Q: What does PBEsol+DMFT give for LaNi2P2 (I4/mmm) (at 2.5 GPa)?
A: The electronic specific heat coefficient is 4.735 mJ/(mol K²).
In the lab, LaNi2P2 (I4/mmm) shows a Sommerfeld coefficient of 7.4 mJ/(mol K²) (at low temperatures, from the heat capacity, on a polycrystal).

Q: What does r²SCAN give for Mg3PtGa3Si2 (P-62m)?
A: The E_above_hull is 23 meV atom⁻¹, the cohesive energy is 3.53 eV/atom, the total density of states (TDOS) at E_F is 0.17 per eV per atom, the bare electronic specific heat coefficient γ is 3.60 mJ/(mol K²), the volumetric mass density is 5.76 g cm⁻³ and the ΔE_f with SOC is -0.338 eV/atom.